Calculated properties

CoTi2 (Fm-3m) by GGA-PBEsol (remark: without LO-TO splitting) → highest optical phonon frequency at Γ 275 cm⁻¹
GaAs by GGA-PBEsol (remark: without LO-TO splitting) → highest optical phonon frequency at Γ 263 cm⁻¹; vs expt.: highest zone-centre phonon 269.1 cm⁻¹ (polycrystal, 295 K, micro-Raman)
ReC2 (P63/mmc) by PET-OMat-S (machine-learned potential) (remark: without LO-TO splitting) → highest optical phonon frequency at Γ 710 cm⁻¹
HfTa₂C₃ (I4/mmm) by GGA-PBEsol (remark: without LO-TO splitting) → highest optical phonon frequency at Γ 653 cm⁻¹
BaAgBi (P6₃/mmc) by GGA-PBEsol (remark: without LO-TO splitting) → highest optical phonon frequency at Γ 130 cm⁻¹
CuGaSi₂P₄ (Pmn2₁) by r²SCAN (remark: without LO-TO splitting) → highest optical phonon frequency at Γ 510 cm⁻¹
TaWGe (P3m1) by GGA-PBEsol (remark: without LO-TO splitting) → highest optical phonon frequency at Γ 251 cm⁻¹
InP, under biaxial strain of +0.75% in the (001) plane by GGA-PBEsol (remark: without LO-TO splitting) → highest optical phonon frequency at Γ 293 cm⁻¹; vs expt.: unstrained InP (zinc blende, F-43m): highest zone-centre phonon 302 cm⁻¹ (confocal micro-Raman)
NbAsP (C2/m) by PET-OMat-S+D3(BJ) (machine-learned potential) (remark: without LO-TO splitting) → highest optical phonon frequency at Γ 367 cm⁻¹
NbWMo₂ (Fm3̄m) by GGA-PBEsol (remark: without LO-TO splitting) → highest optical phonon frequency at Γ 251 cm⁻¹
ordered AlP₀.₅As₀.₅ (R3m) by LDA (remark: without LO-TO splitting) → highest optical phonon frequency at Γ 449 cm⁻¹
ZnSe, under biaxial strain of -0.75% in the (001) plane by GGA-PBEsol (remark: without LO-TO splitting) → highest optical phonon frequency at Γ 213 cm⁻¹; vs expt.: unstrained ZnSe (zincblende, F-43m): highest zone-centre phonon 207 cm⁻¹ (Raman scattering)
zinc-blende BP (F-43m), -1.5% biaxial strain in the (001) plane by GGA-PBEsol (remark: without LO-TO splitting) → highest optical phonon frequency at Γ 830 cm⁻¹; vs expt.: unstrained BP (zinc blende, F-43m): highest zone-centre phonon 794 cm⁻¹ (300 K, Raman scattering)
HfMoCN (P3m1) by GGA-PBEsol (remark: without LO-TO splitting) → highest optical phonon frequency at Γ 717 cm⁻¹
CaZn₃O₄ (P4̄3m) by SevenNet-l3i5 (machine-learned potential) (remark: without LO-TO splitting) → highest optical phonon frequency at Γ 486 cm⁻¹
SrPd₂Ge₂ (I4/mmm) by GGA-PBEsol (remark: without LO-TO splitting) → highest optical phonon frequency at Γ 208 cm⁻¹
TiWAl₆ (P4/mmm) by GGA-PBEsol (remark: without LO-TO splitting) → highest optical phonon frequency at Γ 374 cm⁻¹
MgF₂ (C2/m) by r2SCAN+rVV10 (remark: without LO-TO splitting) → highest optical phonon frequency at Γ 627 cm⁻¹; vs expt.: MgF2 (P42/mnm): highest zone-centre phonon 515 cm⁻¹ (polarized Raman scattering at room temperature)
B20 PtAl (P213) by PET-OMAD-S (machine-learned potential) (remark: without LO-TO splitting) → highest optical phonon frequency at Γ 334 cm⁻¹
SnSSe (P-3m1) by r2SCAN+rVV10 (remark: without LO-TO splitting) → highest optical phonon frequency at Γ 333 cm⁻¹
Mg₅ScAl₇Si₅N₁₈ (P1) by r²SCAN (remark: without LO-TO splitting) → highest optical phonon frequency at Γ 1013 cm⁻¹
CdHfF₆ (Fm3̄m) by r²SCAN (remark: without LO-TO splitting) → highest optical phonon frequency at Γ 667 cm⁻¹
Ge₃SSeTe (Cm) by PET-MAD-S 1.6 (machine-learned potential) (remark: without LO-TO splitting) → highest optical phonon frequency at Γ 245 cm⁻¹
TiPtAl₂ (P3m1) by GGA-PBEsol (remark: without LO-TO splitting) → highest optical phonon frequency at Γ 338 cm⁻¹
cubic antiperovskite MgCNi₃, under biaxial strain of +2% in the (001) plane by GGA-PBEsol (remark: without LO-TO splitting) → highest optical phonon frequency at Γ 657 cm⁻¹
ordered Sc₀.₅Al₀.₅N (R3̄m), [0001]–[112̄0] shear strain: +2.25% by GGA-PBEsol (remark: without LO-TO splitting) → highest optical phonon frequency at Γ 684 cm⁻¹
ZrHfNb2N4 (P-6m2) by r²SCAN (remark: without LO-TO splitting) → highest optical phonon frequency at Γ 644 cm⁻¹
ScInN2 (P-4m2) by GGA-PBEsol (remark: without LO-TO splitting) → highest optical phonon frequency at Γ 589 cm⁻¹
SrLa₄Ti₄O₁₅ (P3c1) by r²SCAN (remark: without LO-TO splitting) → highest optical phonon frequency at Γ 789 cm⁻¹
TiNiSi (F4̄3m) by GGA-PBEsol (remark: without LO-TO splitting) → highest optical phonon frequency at Γ 343 cm⁻¹
Cu₃Sn (Pm3̄m) by PET-OMAD-S (machine-learned potential) (remark: without LO-TO splitting) → highest optical phonon frequency at Γ 208 cm⁻¹
TiAg₃ (P4/mmm) by GGA-PBEsol (remark: without LO-TO splitting) → highest optical phonon frequency at Γ 225 cm⁻¹